Computed values

When Ca1 O2 Sr1 (space group P4/mmm) (temperature: 300 K) is calculated with r2SCAN, the lattice thermal conductivity along the a axis within a single 100 nm grain is 4.6 W/(m·K), the lattice thermal conductivity along the b axis within a single 100 nm grain is 4.6 W/(m·K) and the single-grain lattice thermal conductivity κ_l (c axis, 100 nm grain) is 3.8 W/(m·K).
We ran r2SCAN on Ag3RhF6 (space group Fmmm) and found that its hole effective mass along [010] is 1.7 mₑ, its m_h* along c is 4.4 mₑ and its hole effective mass along the a axis is 4.7 mₑ.
We ran r2SCAN+U on Cu1 Fe2 O4 (space group P4122) and found that its bulk modulus is 184 GPa.
When Fe3Pt5 (space group Cmmm) is calculated with r2SCAN, the calculated band-gap energy is 0.0 eV.
We ran HSE06 on O3 Y2 (space group Pbca) and found that its calculated band-gap energy is 6.1 eV. Experimentally, O3 Y2 (Ia-3) has a band gap of 5.6 eV (approximate).
When germanium (110) covered by nickel monosilicide is calculated with r2SCAN with HSE06 band edges, the φ_Bn is 0.58 eV and the φ_Bp is 0.07 eV.
When C40 VSi2 is calculated with optB88-vdW, the formation enthalpy is -0.3 eV per atom. Experimentally, it has a formation enthalpy of -0.434 eV/atom (298 K).
We ran HSE06 on O3-KCrO2 and found that its calculated E_g^dir is 4.58 eV.
We ran HSE06 on CaTi2O4 (space group Pmmn) and found that its largest unsigned sphere-projected magnetic moment among titanium sites is 0.65 μ_B.
We ran r2SCAN on Al1 Ga4 In1 O12 Sc2 (space group C2) (-1% [100] uniaxial strain) (remark: doubtful) and found that its hole eff. mass (directional harmonic avg.) is 2.405 mₑ.
When Na2 Np1 Se6 Y2 (space group C2/m) is calculated with r2SCAN+rVV10, the ⟨V_Bader⟩(Na) is 9.6 Å3, the ⟨V_Bader⟩(Y) is 15.1 Å3, the ⟨V_Bader⟩(Np) is 20.1 Å3 and the ⟨V_Bader⟩(Se) is 38.3 Å3.
We ran r2SCAN+rVV10 on Na1 Pa1 Pu1 S4 (space group Imma) and found that its total magnetic moment per atom is 0.9 Bohr magnetons per atom.
We ran PBE0 on Sr_Hf-Mg_Hf in monoclinic HfO2 (remark: the host may rearrange around Mg_Hf–Sr_Hf(-2)) and found that its metastable trap level E_t − E_v (-3/-2) is 2.69 eV.
We ran r2SCAN on Si3 Sn1 Zr2 (space group C2221) and found that its volume is 18 Å3/atom.
We ran r2SCAN on brannerite-type ZnV2O6 (space group C2/m) and found that its max. EO coefficient r_ij is 0.00 pm/V, its maximum electro-optic figure of merit n³r is 0.00 pm/V and its maximum n³r/ε with ε along the applied field is 0.00 pm/V.
We ran r2SCAN on half-Heusler HoAuSn and found that its Ho phonon band center is 112 cm-1, its Au phonon band center is 94 cm-1 and its Sn phonon band center is 126 cm-1.
We ran r2SCAN + spin-orbit coupling on Cs1 K1 Te1 (space group P4/nmm) and found that its VB spin splitting is 0.00 meV, its valence-band spin-splitting coefficient α is 0.00 eV Å, its spin-splitting energy ΔE (CB) is 0.00 meV and its spin-splitting coefficient α_CB is 0.00 eV Å.
We ran PET-OMat-S+D3(BJ) (machine-learned potential) on 3R-MoS2 (remark: without LO-TO splitting) and found that its highest optical phonon frequency at Γ is 452 cm-1. In experiments on MoS2 (P63/mmc), the highest zone-centre phonon is 470 cm⁻¹ (300 K, infrared reflectivity).
We ran r2SCAN on Ba4 In1 O8 Re1 (space group Cmmm) and found that its electron DOS mass m_de is 4.7 mₑ, its effective density of states at the conduction band edge at 300 K is 2.6e+20 cm⁻³, its CB1–CB2 separation within the CBM spin channel is 0.61 eV, its hole mass is 10 mₑ, its density-of-states mass m_d* for holes is 7.2 mₑ and its effective DOS N_v (T = 300 K) is 4.8e+20 cm⁻³.
When Ce1 I5 La1 (space group P21/m) is calculated with r2SCAN+rVV10, the magnetisation μ_0M is 0.083 T.
We ran r2SCAN on As4 Ba2 Cu3 (space group Ibam) and found that its Ba 5p orbital occupancy per atom is 6.0, its Ba 5p-band center vs. E_F (occupied states) is -13.52 eV, its Cu 3d orbital occupancy per atom is 9.7, its Cu 3d-band center vs. E_F (occupied states) is -3.04 eV, its As 4s orbital occupancy per atom is 1.7 and its As 4s-band center vs. E_F (occupied states) is -11.05 eV.
When zinc-blende GaN (space group F-43m) is calculated with Tersoff (force field) (remark: without LO-TO splitting), the highest optical phonon frequency at Γ is 788 cm-1. Experiment gives GaN (F-43m) a highest zone-centre phonon of 552 cm⁻¹.
When Ca8RhAg2 (space group C2/m) is calculated with r2SCAN, the elastic stiffness C46 is -0.3 GPa.
We ran r2SCAN on AlB2-type HfB2 (space group P6/mmm) (+1% [1-100] uniaxial strain) and found that its volume is 10 Å3/atom. When unstrained HfB2 (P6/mmm) is measured, the volume is 9.90 Å³/atom (diffraction).